Simulation summary

## Ru2Al3 (I4/mmm)
LDA (VWN) results
remark: doubtful
density of states within about 0.2 eV of the Fermi energy: 0.275 states/eV per atom

## CrB-type CaSi (Cmcm), at 8 GPa
DFT (r2SCAN) results
density of states within about 0.2 eV of the Fermi energy: 0.366 states/eV per atom
isotropically averaged Drude plasma energy: 2.871 eV
product of resistivity and electron mean free path, averaged over directions: 27.66 10⁻¹⁶ Ω m²

## tetragonal TiTa₂NbGe₄ (I4̄m2, no. 119)
DFT-PBE results
density of states within about 0.2 eV of the Fermi energy: 0.664 states/eV per atom

## tetragonal TiVC₂ (P4/mmm, no. 123)
DFT-PBE results
density of states within about 0.2 eV of the Fermi energy: 0.434 states/eV per atom
average Fermi velocity: 4.252 10⁵ m/s

## TaV₂ Laves phase (Fd3̄m, no. 227), at 2 GPa
DFT (r2SCAN) results
density of states within about 0.2 eV of the Fermi energy: 1.289 states/eV per atom

## trigonal TiRu₃Ta₂ (P3̄m1, no. 164)
PBE+rVV10L results
density of states within about 0.2 eV of the Fermi energy: 1.113 states/eV per atom

## trigonal Zr₃MoAl₂N₂ (P3m1, no. 156)
DFT (LDA) results
density of states within about 0.2 eV of the Fermi energy: 0.382 states/eV per atom

## tetragonal In₂Ni (I4/mcm, no. 140)
DFT (r2SCAN) results
remark: doubtful
density of states within about 0.2 eV of the Fermi energy: 0.417 states/eV per atom

## Ta3Sn (Pm-3n)
DFT-PBE results
density of states within about 0.2 eV of the Fermi energy: 1.165 states/eV per atom

## trigonal Pt₂Ga₃ (P3̄m1, no. 164)
DFT-PBE results
density of states within about 0.2 eV of the Fermi energy: 0.226 states/eV per atom

## cubic BaCd (Pm3̄m, no. 221)
AM05 results
density of states within about 0.2 eV of the Fermi energy: 0.636 states/eV per atom
average Fermi velocity: 6.911 10⁵ m/s

## tetragonal ZrS (P4/nmm, no. 129), strained +4.5% in shear between [100] and [001]
AM05 results
density of states within about 0.2 eV of the Fermi energy: 0.652 states/eV per atom
strain-induced change in total energy: 3.683 meV per atom
τ_shear: 1.632 GPa

## Ge3C (P-4m2)
DFT-PBE results
density of states within about 0.2 eV of the Fermi energy: 0.085 states/eV per atom

## trigonal Li₂F (P3̄m1, no. 164), keeping the Ag₂F lattice
PW91 results
density of states within about 0.2 eV of the Fermi energy: 0.145 states/eV per atom

## rock-salt HfC (Fm3̄m, no. 225)
DFT-PBE results
density of states within about 0.2 eV of the Fermi energy: 0.141 states/eV per atom
shear modulus (VRH average): 184.8 GPa
VRH-averaged elastic modulus E: 441.4 GPa
C11: 513.8 GPa
C12: 104.3 GPa
C44: 172.6 GPa
lab value: shear modulus = 179 GPa (ceramic, 298 K, self-bonded sintered compact), Young's modulus = 460 GPa, C11 = 500 GPa, C12 = 114 GPa (B1 NaCl, 298 K), C44 = 180 GPa (B1 NaCl, 298 K)

## C54 TiSi₂, +1.5% [010] uniaxial strain
WC results
density of states within about 0.2 eV of the Fermi energy: 0.367 states/eV per atom

## fluorite-type PtGa₂ (Fm3̄m, no. 225), strained +1.12% in shear between [110] and [001]
DFT (r2SCAN) results
density of states within about 0.2 eV of the Fermi energy: 0.356 states/eV per atom
average Fermi velocity: 11.27 10⁵ m/s
isotropically averaged Drude plasma energy: 8.495 eV
product of resistivity and electron mean free path, averaged over directions: 8.122 10⁻¹⁶ Ω m²
strain-induced change in total energy: 0.298 meV per atom
τ_shear: 0.420 GPa

## tetragonal Hf₂Ge (I4/mcm, no. 140), (001)-plane biaxial strain: -0.75%
PBE+SOC results
density of states within about 0.2 eV of the Fermi energy: 0.400 states/eV per atom

## rock-salt SnSb
DFT-PBEsol results
density of states within about 0.2 eV of the Fermi energy: 0.440 states/eV per atom
average Fermi velocity: 13.62 10⁵ m/s
isotropically averaged Drude plasma energy: 8.948 eV
product of resistivity and electron mean free path, averaged over directions: 8.915 10⁻¹⁶ Ω m²

## tetragonal Dy₂O₂Te (I4/mmm, no. 139)
DFT-PBE results
density of states within about 0.2 eV of the Fermi energy: 2.604 states/eV per atom
spin polarization near E_F: -94.57 %
maximum local spin moment: 4.737 μ_B

## B2 AuZn (Pm3̄m, no. 221), uniaxial [111] strain of +1%, laterally clamped
DFT-PBEsol results
density of states within about 0.2 eV of the Fermi energy: 0.235 states/eV per atom
average Fermi velocity: 15.15 10⁵ m/s
isotropically averaged Drude plasma energy: 9.468 eV
in-plane Drude plasma frequency: 9.458 eV
ħω_p,c: 9.490 eV
product of resistivity and electron mean free path, averaged over directions: 8.146 10⁻¹⁶ Ω m²

## rhombohedral Li₂NbOsO₆ (R3, no. 146), (0001)-plane biaxial strain: -2.4%
DFT-PBE results
density of states within about 0.2 eV of the Fermi energy: 0.360 states/eV per atom
spin polarization near E_F: 41.88 %
maximum local spin moment: 1.567 μ_B
strain-induced change in total energy: 9.029 meV per atom
average in-plane stress (tensile positive): -5.446 GPa

## Mo2RhPt (P4mm), on the lattice of Ru2RhPt
DFT-PBEsol results
density of states within about 0.2 eV of the Fermi energy: 0.573 states/eV per atom
average Fermi velocity: 5.337 10⁵ m/s
isotropically averaged Drude plasma energy: 6.240 eV
in-plane Drude plasma frequency: 6.926 eV
ħω_p,c: 4.569 eV
product of resistivity and electron mean free path, averaged over directions: 8.489 10⁻¹⁶ Ω m²

## AlB2-type YB₂, (101̄0)-plane biaxial strain: +0.75%
WC results
density of states within about 0.2 eV of the Fermi energy: 0.334 states/eV per atom
average Fermi velocity: 5.995 10⁵ m/s
strain-induced change in total energy: 1.661 meV per atom
average in-plane stress (tensile positive): 3.087 GPa

## HfW3Al2C2 (P3m1)
DFT-PBEsol results
density of states within about 0.2 eV of the Fermi energy: 0.388 states/eV per atom
shear modulus (VRH average): 124.6 GPa
VRH-averaged elastic modulus E: 310.2 GPa
C11: 345.2 GPa
C12: 100.1 GPa
C13: 149.3 GPa

## tetragonal HfNb₂N₃ (I4/mmm, no. 139), keeping the HfZr₂N₃ lattice
optB88-vdW results
remark: doubtful
density of states within about 0.2 eV of the Fermi energy: 0.405 states/eV per atom

## α-Sc
DFT (LDA) results
density of states within about 0.2 eV of the Fermi energy: 1.849 states/eV per atom
average Fermi velocity: 2.574 10⁵ m/s

## B2 IrAl
DFT-PBE results
remark: doubtful
density of states within about 0.2 eV of the Fermi energy: 0.288 states/eV per atom

## cubic TiTaCu₂ (Fm3̄m, no. 225), keeping the TiTaMo₂ lattice
DFT-PBEsol results
density of states within about 0.2 eV of the Fermi energy: 1.264 states/eV per atom
average Fermi velocity: 1.894 10⁵ m/s
isotropically averaged Drude plasma energy: 3.326 eV
product of resistivity and electron mean free path, averaged over directions: 11.55 10⁻¹⁶ Ω m²

## A15 Nb₃Os
DFT (r2SCAN) results
density of states within about 0.2 eV of the Fermi energy: 0.610 states/eV per atom

## hexagonal WC, ε_biax = +3% in the (0001) plane, all other strains zero
DFT-PBEsol results
density of states within about 0.2 eV of the Fermi energy: 0.166 states/eV per atom
average Fermi velocity: 4.998 10⁵ m/s
isotropically averaged Drude plasma energy: 3.264 eV
in-plane Drude plasma frequency: 3.475 eV
ħω_p,c: 2.795 eV
product of resistivity and electron mean free path, averaged over directions: 24.32 10⁻¹⁶ Ω m²

## cubic RuTi (Pm3̄m, no. 221), keeping the RuAl lattice
PW91 results
density of states within about 0.2 eV of the Fermi energy: 0.270 states/eV per atom
average Fermi velocity: 7.162 10⁵ m/s
shear modulus (VRH average): 129.2 GPa
VRH-averaged elastic modulus E: 338.1 GPa
C11: 525.1 GPa
C12: 179.4 GPa